DFT results

Q: What does PBEsol+DMFT give for PtNi6Cu (P4/mmm, tetragonal)?
A: The highest long-lived on-site d-electron moment in the paramagnetic (PM) phase is 0.356 μ_B, the maximum equal-time d-shell moment is 1.048 μ_B and the mass enhancement m*/m is 2.166.

Task: estimate the r²SCAN result for YPt6Cu (P4/mmm, tetragonal).
Answer: Drude plasma frequency 4.90 eV, RMS Fermi velocity 3.81 ×10⁵ m/s, bulk resistivity × electron mean free path 8.61 ×10⁻¹⁶ Ω m², min. plasma freq. 4.62 eV, maximum plasma energy ħω_p 5.03 eV and best-axis ρλ 8.34 ×10⁻¹⁶ Ω m²

Q: What does r²SCAN with HSE06 band edges give for N-site C in CdGaON (Pca2_1, orthorhombic) (remark: further charges may be stable)?
A: The ZPL position for hole capture by a center of charge -1 is 1.26 eV, the E_rel (h⁺ capture at q = -1) is 0.38 eV, the mean phonon energy Eph for capture of a hole by the -1 charge state is 48 meV, the HR factor S, lower limit (h⁺ capture, charge state -1) is 7.8, the classical barrier ΔEb for non-radiative hole capture in the -1 charge state is 0.51 eV and the PL peak position for radiative hole capture by the -1 charge state is 0.88 eV.

Task: estimate the r²SCAN+rVV10 result for WSe2 (P63mc).
Answer: bulk modulus divided by modulus of rigidity 1.63, speed of sound (longitudinal) 3.17 km/s, vt 1.84 km/s, average sound speed v_avg 2.05 km/s, ΘD 221 K and theoretical minimum κL 0.50 W/m·K
Experiment gives WSe2 (P63/mmc) a Debye temperature of 235 K (polycrystal, calorimetric, relaxation calorimetry).

Q: What does r²SCAN give for SrAgCrSe3 (P2_1/m, monoclinic)?
A: The average partial charge on silver by Bader partitioning is 0.17 e, the average partial charge on strontium by Bader partitioning is 1.52 e, the average partial charge on chromium by Bader partitioning is 1.26 e and the average partial charge on selenium by Bader partitioning is -0.98 e.

Q: What does r²SCAN give for Zr5FeRh2 (Pbam)?
A: The Zr–Fe nearest-neighbor distance is 2.31 Å and the Zr–Rh nearest-neighbor distance is 2.69 Å.

Task: estimate the r²SCAN result for ZrTiMoCu (F-43m, cubic).
Answer: reflection dip wavelength λ_dip 520 nm and reflectance at the dip 52 %

Task: estimate the r²SCAN result for AgBi(SO4)2 (R-3, rhombohedral).
Answer: occupation n_3p per S atom 1.2, band center ε_3p − E_VBM of occupied S states -6.54 eV, occupation n_2p per O atom 4.9 and band center ε_2p − E_VBM of occupied O states -3.41 eV

Q: What does r²SCAN with HSE06 band edges give for Bi-site Sn in SrBiO2Br (Cmcm, orthorhombic) (growth conditions most conducive to defect formation)?
A: The ΔEf(q = 0) with the Fermi energy at the VBM is 1.02 eV and the ΔEf(q = -1) with the Fermi energy at the VBM is 3.11 eV.

Task: estimate the r²SCAN result for BaLa2O4 (Cmcm).
Answer: linear pressure coefficient of Eg -34.1 meV/GPa, calculated band gap volume deformation potential 3.36 eV, calculated logarithmic volume derivative of the minimum direct bandgap 2.90 eV and K 98.4 GPa

Q: What does r²SCAN give for dilute-limit Cu incorporation in BaNi9As5 (P6_3/mmc, hexagonal) (remark: it replaces Ni)?
A: The heat of solution ΔH_sol at the solubility limit is -0.01 eV and the solute-induced volume change is 1.8 Å³ per solute atom.

Task: estimate the DD-RSH-CAM with spin-orbit coupling result for chalcopyrite zinc germanium phosphide (I-42d, tetragonal) (with r2SCAN cell and atomic positions).
Answer: calculated band-gap energy 1.89 eV
As measured, it has a band gap of 2.2 eV.

Task: estimate the r²SCAN+rVV10 result for C7H8ClNO3S (Cc, monoclinic).
Answer: EFG Vzz (N) 3.33 ×10²¹ V/m², EFG asymmetry parameter η at the N site 0.19, N quadrupolar coupling magnitude 1.64 MHz, highest zero-field quadrupole resonance frequency of the N nuclei 1.31 MHz, EFG Vzz (S) 1.11 ×10²¹ V/m² and EFG asymmetry parameter η at the S site 0.21

Q: What does TASK give for VSTe (P3m1) (on the lattice of SnSTe)?
A: The magnetic moment per atom is 0.44 μ_B/atom.

Task: estimate the r²SCAN shifted to the HSE06 gap result for SmBi2O4Cl (P4/mmm) (remark: 4f levels left out).
Answer: calculated energy difference ΔE (absorption onset minus band gap) 0.59 eV, photon energy at which the direct absorption coefficient reaches 10 μm⁻¹ 4.44 eV, α_direct at λ = 589 nm 0.00 per μm and ideal solar cell efficiency for a 0.5 μm thick absorber with direct absorption only 4.8 %

Task: estimate the r²SCAN result for Co3RhS6 (R-3, rhombohedral).
Answer: atomic volume 15.5 Å^3/atom